Simulation summary

- LaAu3C3 (C2/m): r2SCAN meta-GGA magnetic moment per atom 0.00 μB per atom
- Bi₄O₁₈Sr₂Ti₅ (P1): HSE06 hybrid DFT magnetic moment per atom 0.00 μB per atom
- LaMgNiFeO6 (Pc): r2SCAN+U magnetic moment per atom 0.50 μB per atom
- ScMnIn5 (P4/mmm): r2SCAN meta-GGA magnetic moment per atom 0.00 μB per atom
- Cl₁₂KPu₄ (Im-3): r2SCAN+U magnetic moment per atom 1.24 μB per atom
- Pd2PtCd2In (Pmc21): r2SCAN meta-GGA magnetic moment per atom 0.00 μB per atom
- MoCo2Al (Fm-3m), spins parallel: r2SCAN meta-GGA magnetic moment per atom 0.74 μB per atom
- MnPtRuZn (F-43m): r2SCAN meta-GGA magnetic moment per atom 0.00 μB per atom
- Th3P4-type La₃Se₄: revPBE magnetic moment per atom 0.00 μB per atom
- Al₂Ca₂MgO₁₂Si₃ (P-1): r2SCAN meta-GGA magnetic moment per atom 0.00 μB per atom
- InMnPdRh (I-4m2): r2SCAN meta-GGA magnetic moment per atom 0.00 μB per atom
- CuO₈P₂Zn₂ (P-1): r2SCAN meta-GGA magnetic moment per atom 0.00 μB per atom
- Sc2Zr3N4 (P-3m1): r2SCAN meta-GGA (remark: the magnetic order is undecided) magnetic moment per atom 0.05 μB per atom
- FeCoPdNi (P2/m), -0.5% biaxial strain in the (001) plane: DFT (PBEsol) magnetic moment per atom 1.37 μB per atom [expt.: unstrained Fe0.25Co0.25Ni0.25Pd0.25 (alloy, Fm-3m): saturation moment per atom = 1.478 μB (magnetization isotherm at 50 K)]
- GaMnRuZn (F-43m), all spins aligned parallel: optB86b-vdW magnetic moment per atom 0.79 μB per atom
- C₁₃H₁₀CuN₂O₆ (P-1): r2SCAN+rVV10 magnetic moment per atom 0.03 μB per atom
- HfV3In2C2 (P3m1): r2SCAN meta-GGA magnetic moment per atom 0.00 μB per atom
- I₆Mn₂Pb (C2/m): r2SCAN+U+rVV10 magnetic moment per atom 0.00 μB per atom
- AlCNSi (Pmc2₁): r2SCAN meta-GGA magnetic moment per atom 0.00 μB per atom
- CuFeO₂ (C2/m): LDA+U magnetic moment per atom 0.00 μB per atom [expt.: CuFeO2 (delafossite, rhombohedral, R-3m): saturation moment per atom = 1.25 μB (powder, in a saturating field, 8 K, pulsed-field magnetization)]
- CuFe₅N₄ (P4/mmm): r2SCAN meta-GGA magnetic moment per atom 0.16 μB per atom
- SrV2F6 (P-31m): r2SCAN+U magnetic moment per atom 0.00 μB per atom
- Re₃Se₆TaTe₂ (P-6m2): HSE06+D3(BJ) magnetic moment per atom 0.00 μB per atom
- OSc₄Zr (R-3m): r2SCAN meta-GGA magnetic moment per atom 0.00 μB per atom